| formula | space group | theory | result | experiment |
|---|---|---|---|---|
| Al3Pt4Mg | Pmma | r²SCAN | energy above the hull (EAH) 66 meV/atom; cohesive energy E_c 5.40 eV per atom; total density of states (TDOS) at E_F 0.25 per eV per atom; γ_bare 4.64 mJ/(mol K²); theoretical density 12.59 g/cm^3; formation energy with SOC -0.969 eV per atom | - |
| millerite (NiS) | R3m | r2SCAN+DMFT at 600 K with a fixed double counting, paramagnetic | band gap of the paramagnetic state from DMFT 0.0 eV; DMFT mass enhancement 1.30; electronic specific heat coefficient γ per formula unit from dynamical mean-field theory 2.9 mJ/(mol K²); instantaneous on-site magnetic moment m_inst (DMFT) 1.058 μ_B; DMFT local moment m_loc on long timescales 0.09 μ_B | NiS (NiAs type, P63/mmc): Sommerfeld coefficient = 6 mJ/(mol K²) (approximate, metallic high-temperature or high-pressure phase); NiS (hexagonal NiAs-type, low-temperature phase, P63/mmc): band gap = 0.15 eV (single crystal, optical reflectivity) |
| Y4IrIn3 | P4/mmm | r²SCAN | energy above the hull (EAH) 39 meV/atom; cohesive energy E_c 4.54 eV per atom; total density of states (TDOS) at E_F 0.47 per eV per atom; γ_bare 8.80 mJ/(mol K²); theoretical density 7.44 g/cm^3; formation energy with SOC -0.682 eV per atom | - |
| Ga3Ir | Cmcm | r²SCAN | energy above the hull (EAH) 21 meV/atom; cohesive energy E_c 4.30 eV per atom; total density of states (TDOS) at E_F 0.30 per eV per atom; γ_bare 2.88 mJ/(mol K²); theoretical density 10.37 g/cm^3; formation energy with SOC -0.375 eV per atom | Ga3Ir (P42/mnm): formation enthalpy = -165 kJ/mol (298 K, direct synthesis calorimetry) |